PET-OMAD-S (machine-learned potential) predicts that C54 titanium disilicide (TiSi2) (space group Fddd) (pressure: 4 GPa) has a lowest ω_opt(Γ) (< 0 if imaginary) of 165.3 1/cm, a mean linear expansion coefficient α at 300 K of 9.535 ×10⁻⁶ K⁻¹, a macroscopic Grüneisen parameter at 300 K of 1.666, a Cp (300 K) of 64.74 J/(mol K) and an entropy at 298.15 K of 60.66 J/(mol K). When TiSi2 (Fddd) at ambient pressure is measured, the linear thermal expansion coefficient is 12.5 10⁻⁶/K and the heat capacity is 65.5 J/(mol K) (298.15 K). When TiSi2 (orthorhombic, Fddd) at ambient pressure is measured, the standard entropy is 61.1 J/(mol K) (298 K). PET-OMAD-S (machine-learned potential) gives Pb2CdTe3 (space group P-3m1) a lowest ω_opt(Γ) (< 0 if imaginary) of 47.87 1/cm, a mean linear expansion coefficient α at 300 K of 19.22 ×10⁻⁶ K⁻¹, a macroscopic Grüneisen parameter at 300 K of 1.893, a Cp (300 K) of 152.88 J/(mol K) and an entropy at 298.15 K of 324.78 J/(mol K). PBEsol predicts that fluorite-type strontium chloride (SrCl2) (space group Fm-3m) has a mean linear expansion coefficient α at 300 K of 22.65 ×10⁻⁶ K⁻¹, a macroscopic Grüneisen parameter at 300 K of 1.798, a Cp (300 K) of 74.64 J/(mol K) and an entropy at 298.15 K of 113.70 J/(mol K). When it is measured, the linear thermal expansion coefficient is 20.8 10⁻⁶/K (273 K, constant term of fitted polynomial, slightly extrapolated to 0 °C, X-ray diffraction), the heat capacity is 18.07 cal/(mol K) (α, 298 K) and the standard entropy is 115 J/(mol K) (298.15 K, evaluated compilation). PET-OMAD-S (machine-learned potential) gives rock-salt sodium chloride (NaCl) (pressure: 6 GPa) a mean linear expansion coefficient α at 300 K of 18.62 ×10⁻⁶ K⁻¹, a macroscopic Grüneisen parameter at 300 K of 1.426, a Cp (300 K) of 47.54 J/(mol K) and an entropy at 298.15 K of 60.80 J/(mol K). In experiments on NaCl (Fm-3m) at ambient pressure, the Grüneisen parameter is 1.63 (298 K, thermal expansion) and the standard entropy is 17.2 cal/(mol K) (298 K, heat capacity integration). In experiments on NaCl (cubic, Fm-3m) at ambient pressure, the linear thermal expansion coefficient is 40 10⁻⁶/K (single crystal, 298 K) and the heat capacity is 49.8 J/(mol K) (single crystal). a learned potential, harmonic, at constant volume, on a structure that the potential relaxed and DFT didn't gives LiBH4 (space group P42/mnm) a constant-volume heat capacity C_V at 298 K (MLIP, harmonic approximation) of 65.4 J/(mol K). When LiBH4 (Pnma) is measured, the heat capacity is 82.6 J/(mol K) (298 K). a learned potential, harmonic, at constant volume, on a structure that the potential relaxed and DFT didn't predicts that Ag2TaVO6 (space group Pc) has a constant-volume heat capacity C_V at 298 K (MLIP, harmonic approximation) of 198 J/(mol K). PBEsol, quasi-harmonic to first order, at constant pressure predicts that GaAl3 (space group Pm-3m) has a PBEsol specific heat at constant pressure at 300 K of 99.2 J/(mol K). PBEsol gives GaAlN2 (space group R-3m) an entropy at 298.15 K of 58.80 J/(mol K).